Simulation summary

## V2Ba3O8 [No. 166]
r2SCAN results
bulk modulus: 79 GPa

## AlIrRuSc [No. 216]
r2SCAN results
shear modulus: 88.2 GPa
Young's modulus: 230 GPa
Poisson ratio: 0.30
density: 10.2 g/cm³
hydrostatic bulk modulus: 196 GPa
universal anisotropy index: 0.04

## Pt9PdSb2 [No. 123]
r2SCAN results
shear modulus: 47.8 GPa
Young's modulus: 133 GPa
Poisson ratio: 0.39
density: 18 g/cm³
hydrostatic bulk modulus: 210 GPa
universal anisotropy index: 0.46

## AlCuPd [No. 63]
r2SCAN results
mean Bader basin volume (Pd): 20.1 Å³
mean Bader basin volume (Cu): 13.3 Å³
mean Bader basin volume (Al): 6.5 Å³

## P63cm YInO3(10-10) on Fm-3m PbSe(100)
r2SCAN+rVV10 results
work of separation: 1.23 J/m²
shortest distance across: 2.34 Å
interface dipole: -0.81 eV

## Na on a ZnO(10-10) substrate
r2SCAN with HSE06 band edges results
remark: this method failed its lab check
electron barrier: -0.13 eV
hole barrier: 2.63 eV

## SrAg5 [F-43m], at 1 GPa
HSE06 results
volume: 21.2 Å³/atom
lab value: SrAg5 (P6/mmm) at ambient pressure: volume = 21.47 Å³/atom (diffraction)

## Nb3In [Pm-3n], (100) surface, ending in Nb over Nb2In and, on the other side, ending in Nb2In over Nb
r2SCAN results
mean surface energy: 2.02 J/m²
mean tensile surface stress averaged over directions: 2.5 N/m

## Mg6Sr5Ba [No. 65]
r2SCAN results
wavelength (dip in reflectance): 660 nm
reflectance (dip in reflectance): 51 %

## BiZnAsSe [No. 160]
r2SCAN results
lowest optical phonon at the zone centre (negative if imaginary): 30.05 cm⁻¹

## PuNa2Br2Cl4 [No. 12]
r2SCAN+U results
volume: 30.4 Å³/atom

## Bi2ZnCaSr [No. 36]
HSE06+SOC results
undoped Seebeck coefficient with scattering by density of states (300 K): -9 μV/K
undoped Seebeck coefficient with scattering by density of states (600 K): -11 μV/K
undoped Seebeck coefficient with scattering by density of states (900 K): -9 μV/K

## YbNi2P2 [I4/mmm]
r2SCAN results
mean interband ε2 from 800 to 2500 nm: 26

## Sr10CuFe4O20 [I4/m]
r2SCAN+U results
net moment: 0.43 μB/atom

## In3NiPd(10-10) [No. 164], 15.4 Å slab
HSEsol results
remark: doubtful: it includes the strain energy of another functional's geometry
surface energy: 1.43 J/m2

## NiHf2N [No. 63]
r2SCAN results
interband ε2 (0.5 eV): 40
interband ε2 (0.75 eV): 38
interband ε2 (1 eV): 30
interband ε2 (1.25 eV): 24
interband ε2 (1.5 eV): 20
interband ε2 (2 eV): 14